DFT results

1. anatase HfO2 (I41/amd), at 12 GPa: optB88-vdW volume 13.3 Å³/atom; vs lab value: HfO2 (P21/c) at ambient pressure: volume = 11.53 Å³/atom (diffraction)
2. Pt4Al3GaGe4 (P-43m): r²SCAN+SOC volume 17.3 Å³/atom
3. Cu3Si (Pm-3m): r²SCAN volume 11.6 Å³/atom
4. CsLi₂AcSb₂ (P3̄m1): r²SCAN+rVV10 volume 33.4 Å³/atom
5. Fe15Ni (Pm-3m): r²SCAN volume 11.6 Å³/atom
6. Co₂PdGeSi₂ (P4/mmm): MACE-MPA-0 (machine-learned potential) (remark: doubtful: it relaxed to a cell whose proportions differ from the given one's by over 8%) volume 12.2 Å³/atom
7. Li2CePuF8 (I-4): r²SCAN+U volume 13.3 Å³/atom
8. LaAu4Al8Ge (I4/mmm): r²SCAN volume 18.9 Å³/atom
9. Al₂CO (P4̄m2): mBEEF volume 11.0 Å³/atom
10. La₃CuSnSe₇ (P6₃), +2% (0001) biaxial strain: PET-OMAD-S (machine-learned potential) volume 26.4 Å³/atom
11. Zr2As3Se7 (P21/m), no spin: rev-vdW-DF2 volume 24.7 Å³/atom
12. C₁₃H₁₆Ru (P1̄), 6 GPa: HSE06+D3(BJ) (remark: doubtful: the cell isn't fully relaxed) volume 6.7 Å³/atom; vs lab value: C13H16Ru (P-1) at ambient pressure: volume = 8.54 Å³/atom (100 K, diffraction)